{"formula": "HfO₆SnSr₂", "sg": "P4/m", "case": "under biaxial strain of -1% in the (001) plane", "xc": "DFT-LDA", "volume [Å³/atom]": 12.9}
{"formula": "ClFe₂O₂", "sg": "C2/m", "xc": "r²SCAN+U", "volume [Å³/atom]": 14.4}
{"formula": "pyrolusite (manganese dioxide)", "xc": "DFT (r2SCAN)", "volume [Å³/atom]": 9.2, "lab value": "volume 9.30 Å³/atom (diffraction)"}
{"formula": "CILa₂N₃", "sg": "Cmmm", "xc": "DFT (r2SCAN)", "volume [Å³/atom]": 19.8}
{"formula": "PtCdSn", "sg": "F-43m", "xc": "DFT (r2SCAN)", "volume [Å³/atom]": 21.7}
{"formula": "half-Heusler LuNiSb", "xc": "DFT-LDA", "volume [Å³/atom]": 19.0, "lab value": "volume 20.04 Å³/atom (diffraction)"}
{"formula": "rock-salt barium oxide", "sg": "Fm-3m", "case": "at 3 gigapascals", "xc": "DFT-LDA", "volume [Å³/atom]": 19.7}
{"formula": "BaFe2Al9", "sg": "P6/mmm", "xc": "DFT (r2SCAN)", "volume [Å³/atom]": 18.1}